r2SCAN meta-GGA run on orthorhombic SrCuScSe₂S (space group Cmcm), at 300 K finished: a-axis κph within one 100 nm crystallite = 3.4 W/mK, grain-interior phonon thermal conductivity parallel to b at 100 nm grain size = 1.3 W/mK, lattice thermal conductivity along the c axis within a single 100 nm grain = 2.2 W/mK
HSE06 hybrid DFT run on Sn5SeS4 (space group I4/mmm) finished: calculated band gap including spin-orbit coupling = 0.15 eV; vs measured: SnS0.8Se0.2 (alloy, orthorhombic, Pnma): smallest direct gap 1.2 eV (film, UV-Vis transmission)
DFT (PBEsol) run on rhombohedral Sc₂YAl₂N₅ (space group R3̄m) finished: softest optical mode frequency at q = 0 (negative if unstable) = 96.48 1/cm, mean clamped-ion dielectric constant = 8.960, κph(300 K) perpendicular to the c axis = 10.69 W/mK, directionally averaged long-wavelength refractive index = 2.993
PET-MAD-S 1.6 (machine-learned potential) run on hexagonal BaAg₂ (space group P6/mmm), (112̄0) slab, 7.2 Å film finished: specific surface energy = 0.6 J m-2
r2SCAN+rVV10 run on HfNI on ZrNCl finished: interlayer adhesion energy = 13.9 meV Å⁻², interface spacing = 3.56 Å, interlayer dipole step = 0.0367 eV
r2SCAN meta-GGA run on trigonal PdIrF₆ (space group P3̄1c) finished: Vzz(F) = 18.4 ×10²¹ V/m², ηQ(F) = 0.35
r2SCAN+D4 run on C18H4F4N4S4 (space group P-1) (remark: doubtful) finished: effective mass of electrons = 2.46 m₀
r2SCAN meta-GGA run on Sr2NiPt3Sn4 (space group P-4m2) finished: plasma energy ħω_p = 4.49 eV, rms Fermi velocity ⟨v_F²⟩^(1/2) = 6.19 ×10⁵ m/s, ρ0 × λ = 15.5 ×10⁻¹⁶ Ω m², minimum unscreened plasma frequency = 3.03 eV, ħω_p (max) = 5.07 eV, resistivity × MFP along the best axis = 11.8 ×10⁻¹⁶ Ω m²
r2SCAN meta-GGA run on Lu3SnC (space group Pm-3m) finished: mean Bader atomic volume of lutetium = 16.0 Å^3, mean Bader atomic volume of tin = 40.6 Å^3, mean Bader atomic volume of carbon = 17.1 Å^3
r2SCAN meta-GGA run on tetragonal La₂FeCoSi₂ (space group P4̄m2) finished: μ0M = 0.027 T, spin polarisation P(EF) = -45 %
r2SCAN meta-GGA run on La4NiAg (space group P21/m) finished: E_form = -0.2 eV atom⁻¹
HSE06+D3(BJ) run on triclinic NTe₂O (space group P1̄) finished: calculated energy gap = 0.0 eV
r2SCAN meta-GGA run on orthorhombic Sc₂ZnGa₅ (space group Pbam) finished: E_form = -0.5 eV atom⁻¹
PBEsol+DMFT run on MnPd2Pt2Ni3 (space group I4mm), 1 + 1 superlattice finished: maximum PM-phase persistent d-shell moment = 3.870 μB, max. d-shell μ_inst = 3.989 μB
r2SCAN meta-GGA run on cubic Lu₆Cu₂₃ (space group Fm3̄m) finished: color coordinate L* = 82, a* value = 2, b* value = 4, chroma in the CIE L*a*b* colour space = 5
HSE06 + SOC run on TiSn9O20 (space group C2/m), holes finished: absolute Seebeck coefficient S(T = 300 K) at doping level N = 1e+18 cm⁻³ = 546 μV/K, absolute Seebeck coefficient S(T = 300 K) at doping level N = 1e+19 cm⁻³ = 349 μV/K, absolute Seebeck coefficient S(T = 300 K) at doping level N = 1e+20 cm⁻³ = 166 μV/K, absolute Seebeck coefficient S(T = 300 K) at doping level N = 1e+21 cm⁻³ = 45 μV/K
r2SCAN meta-GGA run on monoclinic La₂YHfN₄ (space group P2/m) (remark: metallic, and in good metals electrons carry most of the heat) finished: Pugh ratio (K/G) = 1.60, longitudinal sound velocity = 6.20 km s⁻¹, vt = 3.62 km s⁻¹, mean sound velocity vm = 4.02 km s⁻¹, Debye temperature (ΘD) = 481 K, minimum lattice thermal conductivity = 1.2 W/mK
HSE06 + SOC run on monoclinic OsGe₂ (space group C2/m) finished: relaxation-time-normalized electrical conductivity of the undoped crystal at 300 K = 0.059 ×10¹⁸ per Ω m s, relaxation-time-normalized electrical conductivity of the undoped crystal at 600 K = 1.2 ×10¹⁸ per Ω m s, relaxation-time-normalized electrical conductivity of the undoped crystal at 900 K = 4.3 ×10¹⁸ per Ω m s
r2SCAN+rVV10 run on tetragonal Ba₄As₂O (space group I4mm) (remark: has imaginary modes) finished: frequency of the most unstable phonon mode = -14 1/cm, ω_max = 391 1/cm, highest LO phonon frequency at Γ = 302 1/cm
r2SCAN meta-GGA run on monoclinic ScInF₄ (space group C2/c) finished: energy above the hull (EAH) = 16 meV/atom, E_coh = 5.10 eV atom⁻¹, density = 4.04 g/cm3
r2SCAN meta-GGA run on orthorhombic LaNi₂In (space group Pmma), Hg incorporated on the In sublattice, 1 in 8 finished: a-axis length = 5.250 Å, unit-cell parameter b = 4.106 Å, c-axis lattice parameter = 7.158 Å, average distance from the impurity site to the 4 nearest atoms = 2.760 Å, atomic volume change ΔΩ/Ω0 = -0.369 %
DFT (PBEsol) run on La2Co3CuAs4 (space group P-4m2), Al substituting for As (site 2 of 3), 25% Al finished: D(E) averaged from about 0.4 eV below to about 0.4 eV above EF = 0.756 states/eV per atom, electron spin polarization in an energy window around EF = -14.02 %, net spin magnetisation per cell = 0.708 μB, highest spin moment of any atom = 0.670 μB
r2SCAN with HSE06 band edges run on orthorhombic LaGaOS₂ (space group Pbcm), Zr incorporated on the La sublattice finished: zero-phonon transition energy for hole capture by the q = 0 defect = 1.94 eV, relaxation energy E_rel (hole capture, initial charge 0) = 0.63 eV, mean phonon energy of the q → q + 1 hole-capture transition with q = 0 = 31 meV, classical barrier for nonradiative hole capture in charge state 0 = 0.68 eV, luminescence band maximum for radiative capture of a hole by the defect with charge 0 = 1.31 eV, 300 K emission peak width (FWHM) for capture of a VBM hole by the 0 charge state = 0.45 eV
SevenNet-l3i5 (machine-learned potential) run on Nb3As2 (space group P4/m) finished: B0 = 166 GPa
r2SCAN meta-GGA run on monoclinic K₂TiSi₆O₁₅ (space group Cc) finished: c-axis hole effective mass = 4.0 m₀, b-axis hole effective mass = 5.6 m₀
DFT (PBEsol) run on tetragonal MoNi₃Cu₄ (space group P4̄m2) finished: E_form = 0.1 eV atom⁻¹
EAM (force field) run on FeCo6Pt7 (space group C2/m) finished: B0 = 233 GPa
r2SCAN+D3(BJ) run on hexagonal Re₂MoS₄Se₂ (space group P6̄m2) finished: net magnetization = 0.2 μB per atom
HSE06 hybrid DFT run on monoclinic C₁₄H₁₄BrNO₅ (space group P2₁) finished: calculated energy gap = 2.9 eV
r2SCAN with HSE06 band edges run on BaSrCu2Se2F2 (space group P4mm), interstitial H finished: 300 K emission peak width (FWHM) for capture of a VBM hole by the -1 charge state = 0.37 eV
r2SCAN+rVV10 run on monoclinic AgTeO₂F (space group P2₁/m) finished: volume = 16 A^3/atom
PET-OMAD-S (machine-learned potential) run on trigonal Al₃PNSb (space group P3m1) finished: softest optical mode frequency at q = 0 (negative if unstable) = 42.54 1/cm